Calculated properties

We ran SevenNet-l3i5 (machine-learned potential) on FeCo2S4 [C2/m] and found that its heat of formation is -0.4 eV per atom.
We ran r2SCAN+rVV10 on CsAuSe$_2$S [C2/c, monoclinic] and found that its occupation n_3p per S atom is 4.3 and its VBM-referenced center of mass of the occupied S 3p partial DOS is -3.25 eV.
We ran r2SCAN+rVV10 on hexagonal MoTe$_2$ and found that its mean atomic volume is 26 Å^3/atom. When it is measured, the volume is 24.96 Å³/atom (diffraction).
We ran HSE12 on IrCo$_5$ [P$\bar{6}$2m, hexagonal] and found that its near-Fermi-level density of states (DOS, window half-width ≈ 0.2 eV) is 0.284 states/eV per atom, its near-E$_F$ spin polarization is -11.09 % and its max. atomic spin moment m$_s$ is 2.383 μ_B.
We ran r2SCAN meta-GGA on the (100) surface of DyCu4Au [F-43m] (ending in half a plane of Au over 2 Cu) and found that its work function Φ is 4.5 eV.
When HfPt$_7$Ge$_2$ [I4/mmm, tetragonal] is calculated with r2SCAN meta-GGA, the average interband contribution to Im(ε) in the 800–2500 nm range is 23.
When SrScAu$_2$ [P4/mmm, tetragonal] is calculated with r2SCAN meta-GGA, the resistivity × MFP, worst axis is 15.0 ×10⁻¹⁶ Ω m².
We ran HSE06 hybrid DFT on a pair made of a Hf-for-Al substitution and a Hf-for-Al substitution (HfAl–HfAl) in rhombohedral LaAlO$_3$ and found that its pair binding energy (p-type limit, E$_F$ = E$_v$, positive = bound) is -0.24 eV and its pair binding energy (E$_F$ = E$_v$ + E$_g$/2, positive = bound) is -0.24 eV.
We ran r2SCAN meta-GGA on the (013) surface of NaLi3Be2F8 [Pmma] and found that its specific surface energy is 0.4 J/m^2.
When BaNi$_4$O$_8$ [R$\bar{3}$m, rhombohedral] is calculated with r2SCAN+U, the VB1–VB2 splitting in the spin channel of the VBM is 0.12 eV.
When Sr2PtAl [R3m] is calculated with r2SCAN+rVV10, the EFG V$_{zz}$ (Al) is 3.28 ×10²¹ V/m², the Al quadrupolar asymmetry parameter η$_Q$ is 0.00, the absolute value of eQV_zz/h at the aluminum nucleus is 11.6 MHz and the frequency of the uppermost Al NQR line is 3.49 MHz.
When Mn$_2$VO$_5$ [C2/c, monoclinic] is calculated with r2SCAN, quasi-harmonic to first order, the mean linear thermal expansion coefficient at 300 K from r2SCAN is 6.4 ×10⁻⁶ K⁻¹, the linear thermal expansivity α averaged from 300 K to 1000 K using the r2SCAN meta-GGA is 7.8 ×10⁻⁶ K⁻¹, the r2SCAN-calculated mean Grüneisen constant at 300 K is 0.82 and the r2SCAN thermal pressure coefficient at 300 K is 2.14 MPa/K.